* ZnVCl4 (P2/m): hybrid DFT (HSE06) calculated 1L band gap 4.04 eV
* Ta₂W₂C₃ (R-3m): DFT (r2SCAN) E_form -0.37 eV per atom
* Ca₅LaTe₆ (C2/m): r2SCAN+rVV10 density of states at the Fermi level 0.24 per eV per atom
* Sc6CuIn2 (P-62m): DFT (r2SCAN) E_form -0.37 eV per atom
* AgSnSeS (P4mm), tin-119 Mössbauer spectra: r2SCAN+rVV10 Sn isomer shift relative to CaSnO₃ or SnO₂ 2.57 mm/s, QS(Sn) 1.07 mm/s, zz component of the Sn electric-field-gradient tensor in its principal axis system -12.9 ×10²¹ V/m², quadrupole asymmetry parameter for tin 0.00
* Co2HfNb4Se12 (C2/m): r2SCAN+rVV10 E_form -0.85 eV per atom
* Pt₂Ag (I4/mmm), Au substitutional on Pt (Au(Pt)), 1/18 substitution: DFT (r2SCAN) density of states N(E) averaged over approximately EF ± 0.4 eV 0.930 states/eV per atom
* Pd₆Zn₅Sb (Cmmm): DFT (r2SCAN) hyperbolic bandwidth 0.00 eV, mean imaginary dielectric constant ε₂ due to interband transitions at wavelengths of 800 to 2500 nm 41
* Zn₅Ga₃Al₃ (C2): DFT (r2SCAN) E_form 0.11 eV per atom
* a-Zr₁₈.₁₈Al₁₈.₁₈O₆₃.₆₄ (at.%), N in an interstitial position (Nᵢ), site-averaged: hybrid DFT (HSE06) (remark: this method missed its lab check; a learned potential made the glass) vertical defect level above Ev, charge state 0 to +1 0.36 eV, vertical (Franck–Condon) 0 → +1 transition level below the CBM 4.86 eV, vertical defect level above Ev, charge state 0 to -1 4.63 eV, vertical (Franck–Condon) 0 → -1 transition level below the CBM 0.64 eV, vertical defect level above Ev, charge state -1 to 0 0.83 eV, vertical (Franck–Condon) -1 → 0 transition level below the CBM 4.39 eV
* Zn₇Se₄S₂Te (Cm), +3.6% shear deformation between [001] and [010]: DFT (r2SCAN) E(ε) − E(0) 3.837 meV/atom, shear stress τ 1.515 GPa
* Fm-3m BaF2(110) on Pnma BaCl2(100): r2SCAN+rVV10 with HSE06 band edges valence-band offset (film minus the substrate) -2.06 eV, conduction-band offset (film minus the substrate) 0.52 eV
* Sc₇O₂N₅ (C2/m), pH: 7.4: a Pourbaix diagram (r2SCAN, with tabulated energies of ions and oxides) Pourbaix decomposition energy at pH 7.4 and 0.8 V 1.82 eV per atom, dissolved plus gaseous atom fraction on an O- and H-free basis (pH = 7.4, E = 0.8 V) 42 %, Pilling–Bedworth ratio for the O-containing solids formed at pH 7.4 and 0.8 V 1.3
* CsKZrS₃ (C2/c), N substitutional on S (N(S)), 8f (0.22, 0.04, 0.5), growth conditions giving the lowest defect formation energy: r2SCAN+rVV10 with HSE06 band edges ΔHf (EF = E_VBM + Eg/2) 1.35 eV
* ZrCuGeAs (P4/nmm), conduction-band electrons: r2SCAN+SOC (remark: The undoped crystal's own electrons and holes change the coefficient by 10 μV/K or more up to 10²¹ per cm³ at 300 K, up to 10²¹ at 600 K and up to 10²¹ at 900 K, and the second set's often at heavier doping and lower temperature too. Those values hang on the overlap, and on giving electrons and holes the same relaxation time. r2SCAN can close a real gap) thermopower at 300 K for a doping level of 1e+21 cm⁻³ -5 uV/K
* Tb₇RuI₁₂ (R-3): hybrid DFT (HSE06) (remark: 4f levels left out) calculated band-gap energy 0.23 eV
* RaCoOsO₆ (P312): hybrid DFT (HSE06) largest absolute integrated magnetization in any Os atomic sphere 0.45 Bohr magnetons
* Ba₂Mg₄InSi₃ (P-4m2): DFT (r2SCAN) free-carrier plasma energy without interband screening 3.57 eV, smallest eigenvalue of the unscreened plasma frequency tensor 0.80 eV, lowest plasmon frequency 11.61 eV, solar absorptivity of the opaque material 52 %, visible light transmission (VLT) through a 10 nm film 27 %, hyperbolic bandwidth 0.49 eV
* Sc₂AuAs (Cmcm): DFT (r2SCAN) ωp 3.12 eV, RMS Fermi velocity 4.50 ×10⁵ m/s, ρ·λ 26.1 ×10⁻¹⁶ Ω m², lowest plasma frequency ωp 1.19 eV, plasma frequency along the direction where it is highest 4.02 eV, resistivity–mean free path product along the best axis 15.6 ×10⁻¹⁶ Ω m²
* barium copper tin selenide (BaCu₂SnSe₄) (Ama2): r2SCAN and r2SCAN+rVV10 maximum Pockels coefficient r_max 2.40 pm/V, max. electro-optic FOM (n³r) 65.9 pm/V, largest electro-optic n³r normalised to the permittivity along the field 5.18 pm/V
* Cr(110) on K-ended KMgF3(001) (cubic perovskite structure): r2SCAN+rVV10 (remark: this method failed a lab check: a work of adhesion's change between two substrates) interfacial work of separation 0.37 J/m2, Wad (capped at 2γ_metal) 0.37 J/m2, angle of contact 152 °
* Si(110)/NiSi₂(110) heterointerface with Sb atoms occupying Si sites, 1.59 x 10^14 cm^-2: DFT (r2SCAN) (remark: a nearly equal site gives another shift; an idealized interface; this method failed its lab check) electron barrier height 0.21 eV, hole barrier height 0.57 eV
* CaAu8Ga2 (C2/m): DFT (r2SCAN) Fermi-level density of states g(EF) in the presence of SOC 0.26 per eV per atom
* SrAuP(11-20) (P6₃/mmc), film 6.5 angstroms in thickness: DFT (r2SCAN) calculated band-gap energy 0.20 eV